Computed values

compound	symmetry	system	theory	remark	result	observed
beta-TeO3	-	-	r2SCAN, with polar phonons by Feynman's polaron	-	Fröhlich polaron mass for electrons 0.705 mₑ	-
wurtzite BP	P63mc, no. 186	-	PBE+D3	-	wavenumber of the lowest-lying optical phonon at the Brillouin zone centre (negative if imaginary) 214.0 1/cm	-
Rh2As	Fm-3m, no. 225	-	the RPA on formation and cohesion (on PBEsol's orbitals)	from grey As	energy of formation from the elements within the RPA -0.45 eV/atom	-
Cs2VI2Cl3	Cmmm	-	r2SCAN+U+rVV10	-	crystallographic density D_x 3.97 g cm⁻³; E_compound − E_competing phases 38 meV per atom	-
Co2FeAl	Fm-3m	-	r2SCAN meta-GGA	-	crystallographic density D_x 7.36 g cm⁻³; E_compound − E_competing phases -9 meV per atom; cohesion energy 4.82 eV/atom; total DOS at the Fermi energy 0.23 per eV per atom	-
Sr2UO5	P21/c	-	r2SCAN meta-GGA	-	total magnetic moment per atom 0.00 μ_B/atom	-
OsNiRe	Ama2, no. 40	-	r2SCAN meta-GGA	-	mean atomic volume 13.0 Å^3/atom	-
SnInPb2Te4	R-3m, no. 166	-	linear response in PBEsol	-	total EPC strength 0.79	-
4H-SiC	-	neutral carbon-on-silicon antisite defect (C_Si) (site 2 of 2), supercell of 32 atoms, under carbon-rich conditions	PBE+D3	-	ΔE_f 3.29 eV	-
HfOsAs	Pnma	-	r2SCAN meta-GGA	-	crystallographic density D_x 15.06 g cm⁻³; E_compound − E_competing phases 145 meV per atom; cohesion energy 6.41 eV/atom; total DOS at the Fermi energy 0.41 per eV per atom	-
TaAuLi2Te4	I222, no. 23	-	r2SCAN+rVV10	-	crystallographic density D_x 6.47 g cm⁻³; E_compound − E_competing phases 65 meV per atom; cohesion energy 3.73 eV/atom	-
Ta2KRbO6	Cm, no. 8	-	r2SCAN meta-GGA	-	r2SCAN electronic dielectric constant 4.85	-
NH4SbS2	C2/c, no. 15	-	r2SCAN+rVV10	-	crystallographic density D_x 2.77 g cm⁻³; E_compound − E_competing phases -22 meV per atom; cohesion energy 3.27 eV/atom	-
Pt3Ni3NbSc	P63/mmc, no. 194	-	r2SCAN meta-GGA	-	heat of formation -0.66 eV/atom	-
Mo2FeO7	P21/c, no. 14	-	r2SCAN+U	-	mean atomic volume 18.7 Å^3/atom	-
Ga2NP	P3m1, no. 156	P3m1 atomic arrangement with 38% mixed pairs	MS2	doubtful: it includes the strain energy of another functional's geometry	E_rel (reference: P3m1 ordering, 25% unlike pairs) 10.65 meV per atom	-
H4CaMgO4	C2/m	-	LDA+U	-	wavenumber of the lowest-lying optical phonon at the Brillouin zone centre (negative if imaginary) -424.3 1/cm	-
ThSe2	Amm2, no. 38	-	rev-vdW-DF2	-	heat of formation -1.79 eV/atom	-
In(SH)S	Pmn21	-	DFT (PBEsol)	-	total magnetic moment per atom 0.00 μ_B/atom	-
β-VAg3O4	-	-	HSE06 hybrid DFT	-	calculated E_gap 2.02 eV	-
BiBa2SbAs	Imm2, no. 44	-	r2SCAN meta-GGA	-	calculated E_gap 0.00 eV	-
Na6H2TeS	I-42m, no. 121	-	r2SCAN+rVV10	-	heat of formation -0.80 eV/atom	-
GaSe containing 10^18.31 Mg atoms/cm³, grown at 620 °C and anion richness 1 (0 = anion-poor, 1 = anion-rich)	-	-	VASP (PBEsol)	-	log₁₀ of the valence-band hole concentration in cm⁻³ 18.08; log10 of the compensating charge concentration in cm⁻³ 16.4	-
zinc-blende CdS	F-43m, no. 216	-	DFT (PBE)	-	mean atomic volume 25.9 Å^3/atom	volume 24.81 Å³/atom (diffraction)
ZrScN2	R-3m, no. 166	-	r2SCAN meta-GGA	-	mean atomic volume 11.7 Å^3/atom	-
CdPSe3	R-3, no. 148	two-dimensional structure, 2 monolayers	rev-vdW-DF2	-	cleavage energy 0.28 J/m^2	-
Sb4SSeTe4	Pm, no. 6	two-dimensional structure, 1L	PBE+D3(BJ)	-	cleavage energy 0.46 J/m^2	-
FeLaSi	P4/nmm, no. 129	-4.5% strain along [001], no Poisson relaxation	DFT (PBEsol)	-	wavenumber of the lowest-lying optical phonon at the Brillouin zone centre (negative if imaginary) 99.73 1/cm	-
ReLiO4	F-43m, no. 216	-	r2SCAN+U	-	mean atomic volume 25.0 Å^3/atom	ReLiO4 (P-1): volume 14.47 Å³/atom (diffraction)
InBiSe2	R-3m, no. 166	-	r2SCAN meta-GGA	-	crystallographic density D_x 6.96 g cm⁻³; E_compound − E_competing phases 107 meV per atom; cohesion energy 2.86 eV/atom; total DOS at the Fermi energy 0.01 per eV per atom	-
LuMg3	P3m1	-	r2SCAN meta-GGA	-	mean atomic volume 24.3 Å^3/atom	-
ZnSiN2	R3m, no. 160	-	HSE06@PBE	-	calculated smallest valence-to-conduction band gap at the same k-point 2.166 eV	-